rhombohedral Mo2Ta3 (R-3m, No. 166) / r2SCAN meta-GGA / average volume per atom: 17 Å³ per atom
InH3Br6 (R-3) / r2SCAN+rVV10 / average volume per atom: 26 Å³ per atom
Sr2Ce4HfN8 (I4/mmm) / r2SCAN meta-GGA / average volume per atom: 17 Å³ per atom
orthorhombic GeSiTiW (Pmm2, No. 25) / DFT (PBEsol) / average volume per atom: 15 Å³ per atom
monoclinic Ac2HgO4 (C2/m, No. 12) / r2SCAN meta-GGA / average volume per atom: 20 Å³ per atom
monoclinic Si4Ta3Y2 (P21/c, No. 14) / r2SCAN meta-GGA / average volume per atom: 18 Å³ per atom
monoclinic C3Ga3Ta2Ti4 (C2/c, No. 15) / r2SCAN meta-GGA / average volume per atom: 14 Å³ per atom
BaAu5 (P6/mmm) / HSE12s / average volume per atom: 22 Å³ per atom; vs lab value: volume = 21.23 Å³/atom (diffraction)
cubic CoNiZnZr (F-43m, No. 216) / rSCAN / average volume per atom: 14 Å³ per atom
tetragonal BNiRh2Sc (P4/mmm, No. 123) / r2SCAN meta-GGA / average volume per atom: 13 Å³ per atom
monoclinic Fr2O6Pb3 (C2/m, No. 12) / r2SCAN meta-GGA / average volume per atom: 21 Å³ per atom
BaLa2Ir (R3m) / r2SCAN+rVV10 / average volume per atom: 40 Å³ per atom